Measured properties

Measurements on SbS7IF6 (P212121, Z = 4, diffraction) yield a volume of the conventional unit cell of 1343 Å³.
By experiment, one obtains for CaAl12O19 (hibonite (magnetoplumbite type), P63/mmc, Z = 2) a volume of the conventional unit cell of 586.9 Å³.
By experiment, one obtains for NdCoO3 (orthorhombic perovskite, Pnma, Z = 4, 300 K, Pnma setting, synchrotron X-ray powder diffraction) a volume of the conventional unit cell of 215.5 Å³.
Measurements on Dy4CdNi (F-43m, 96 atoms per cell, Guinier powder X-ray diffraction) yield a volume of the conventional unit cell of 2423 Å³.
By experiment, one obtains for C9H9NO2S (P-1, 44 atoms per cell, 296 K, diffraction) a volume of the conventional unit cell of 466.6 Å³.
By experiment, one obtains for CaPSe3 (P21/c, 20 atoms per cell, diffraction) a volume of the conventional unit cell of 498.1 Å³.
Measurements on NbFeF6 (P-1, 8 atoms per cell, diffraction) yield a volume of the conventional unit cell of 115.4 Å³.
By experiment, one obtains for Cs2KCoF6 (cubic elpasolite, Fm-3m, 40 atoms per cell) a volume of the conventional unit cell of 728.5 Å³.
By experiment, one obtains for H10C6SO2 (Pnma, Z = 4, 291 K, diffraction) a volume of the conventional unit cell of 735.7 Å³.
By experiment, one obtains for Th (β (bcc), Im-3m, 2 atoms per cell) a volume of the conventional unit cell of 69.93 Å³.
By experiment, one obtains for La4Ni3O8 (I4/mmm, Z = 2, single crystal, 295 K, synchrotron single-crystal XRD) a volume of the conventional unit cell of 411.2 Å³.
By experiment, one obtains for Ag3AsS3 (R3c, hexagonal axes, Z = 6, 298 K) a volume of the conventional unit cell of 877.8 Å³.